Formula; Space group; Case; Functional; Remark; Enthalpy of formation [eV per atom]; expt.
La8MgCo4; C2/m; -; DFT (r2SCAN); -; 0.04; -
Zn2TeS; Pna2_1; -; r²SCAN+rVV10; -; -0.72; -
LaPd; Pnma; -; DFT-PBEsol; doubtful; -0.77; LaPd (Cmcm): formation enthalpy -150 kJ/mol, or -0.79 eV/atom (298 K, high temperature calorimetry)
Ag2HPO4; P3_112; -; DFT (r2SCAN); -; -1.36; -
TiAu4Zn; C2/m; -; DFT (r2SCAN); -; -0.32; -
Pt2Zn; P2/m; -; DFT (r2SCAN); -; -0.45; -
MgAu2GeTe4; I-42m; -; DFT (r2SCAN); -; -0.25; -
AmSeS; P2_1/c; -; DFT (r2SCAN); -; -1.66; -
BaUTiO6; P2_1/c; -; DFT (r2SCAN); -; -3.41; -
CaYPd5Ge2; P4/mmm; -; DFT (r2SCAN); -; -0.75; -
SrMgPd5P2; P4/mmm; -; DFT (r2SCAN); -; -0.81; -
Tl3SbF6; R3; -; DFT-PBEsol; -; -1.94; -
YFeIn4; Cmcm; -; DFT (r2SCAN); -; -0.20; -
BaSrCeFeO6; F-43m; -; r²SCAN+U; -; -2.78; -
LiYbAg2SbP; P3m1; superlattice period 1 + 1; DFT-PBEsol; -; -0.54; -
Rb2AgAsCl6; Fm-3m; -; r²SCAN+rVV10; -; -1.45; -
NiRh3Be16Al4; P-43m; -; DFT (r2SCAN); -; -0.50; -
Gd2YMg3Rh2Cu; Amm2; -; DFT (r2SCAN); -; -0.48; -
PdGaAl; I4mm; -; DFT (r2SCAN); -; -0.50; -
Mg3RuPt12; P4/mmm; -; DFT (r2SCAN); -; -0.47; -
GdNi; Cmcm; -; LAK; -; -0.20; formation enthalpy -60 kJ/mol (by direct synthesis calorimetry)
YFeO2(AsO4); P2_1/m; -; r²SCAN+U+rVV10; -; -2.05; -
Sr2Pt4SnSi3; P-4m2; -; DFT (r2SCAN); -; -0.91; -
HfTi2In; P4/mmm; -; DFT (r2SCAN); -; -0.18; -
In2Ga2AlSb5; C222_1; -; PET-OMat-S+D3(BJ) (machine-learned potential); -; -0.05; -
TaTcIrAl; P-43m; -; DFT-PBEsol; -; -0.68; -
Y6Ir2Sn; Immm; -; DFT (r2SCAN); -; -0.73; -
V3O; P4_2/mnm; -; DFT (r2SCAN); -; -1.09; -
Ta2FePtSn2; I-42d; -; DFT (r2SCAN); -; -0.31; -
Mn2Zr2CSi2; I4/mmm; -; DFT-PBEsol; -; -0.74; -
BaCaF2; R-3m; -; DFT-PBEsol; -; -2.90; -
AlZrZnSn; Pmmm; -; DFT (r2SCAN); -; -0.31; -